1. Ag5Cu3(PO4)4 [C2/c]: hybrid DFT (HSE06) calculated band gap 0.7 eV
2. YTi15O24 [Cm]: r2SCAN+U calculated band gap 0.9 eV
3. Sc2GeI2 [R-3m]: hybrid DFT (HSE06) calculated band gap 0.4 eV
4. FeOSe [P21/c]: hybrid DFT (HSE06) calculated band gap 1.2 eV
5. C4H12F4O2S2Sn2 [P-1]: DD-r2SCANH calculated band gap 7.0 eV
6. RbF [Cmcm]: r2SCAN+rVV10 calculated band gap 6.7 eV [observed: RbF (Fm-3m): optical gap 9.5 eV (lowest absorption peak)]
7. SrTeS3 [Pnma]: hybrid DFT (HSE06) calculated band gap 2.5 eV
8. Cu2InGaS4 [I-4]: hybrid DFT (HSE06) calculated band gap 1.7 eV
9. MgZrPd2 [Fm-3m]: hybrid DFT (HSE06) calculated band gap 0.0 eV
10. PbPtO4 [P2/m]: DFT (r2SCAN) calculated band gap 0.3 eV
11. Ta2Ru2SbAs [Pm]: DFT (r2SCAN) calculated band gap 0.8 eV
12. MoO3 [Cmcm]: hybrid DFT (HSE06) calculated band gap 2.8 eV [observed: MoO3 (α, orthorhombic, Pnma): optical gap 3.1 eV (powder, 298 K, approximate, UV-Vis diffuse reflectance)]
13. In3Ga9O17 [P63/mmc]: r2SCAN+rVV10 calculated band gap 1.8 eV
14. AuAl5S8 [F-43m]: hybrid DFT (HSE06) calculated band gap 2.1 eV
15. InGaAl8N10 [P4/m]: hybrid DFT (HSE06) calculated band gap 4.2 eV
16. NaLi3Te2 [P-4m2]: hybrid DFT (HSE06) calculated band gap 3.4 eV